According to r2SCAN+rVV10, trigonal Cs2GdTbTe4 in P-3m1 has a cell volume per atom of 39.2 Å3/atom.
At the DFT-r2SCAN level, tetragonal Zr2Si2AsSe in P4mm shows a cell volume per atom of 18.3 Å3/atom.
At the r2SCAN+U level, TiV15O24 in P1 shows a cell volume per atom of 10.2 Å3/atom.
At the DFT-r2SCAN level, orthorhombic Ta5Ga2Sn in Fmmm shows a cell volume per atom of 17.4 Å3/atom.
At the r2SCAN+U level, monoclinic LaBi3Mn4O12 in Pm shows a cell volume per atom of 12.2 Å3/atom.
At the DFT-r2SCAN level, monoclinic CaGaGe3 in P21/m shows a cell volume per atom of 22.6 Å3/atom.
According to DFT-r2SCAN, AuSnBi in P-43m has a cell volume per atom of 27.2 Å3/atom.
According to PET-OMATPES (a learned potential that was trained on r2SCAN), at its own relaxed structure and not DFT's, CrB-type ZrPt has a cell volume per atom of 19.1 Å3/atom. As measured, ZrPt (Pm-3m) has a volume of 18.13 Å³/atom (diffraction).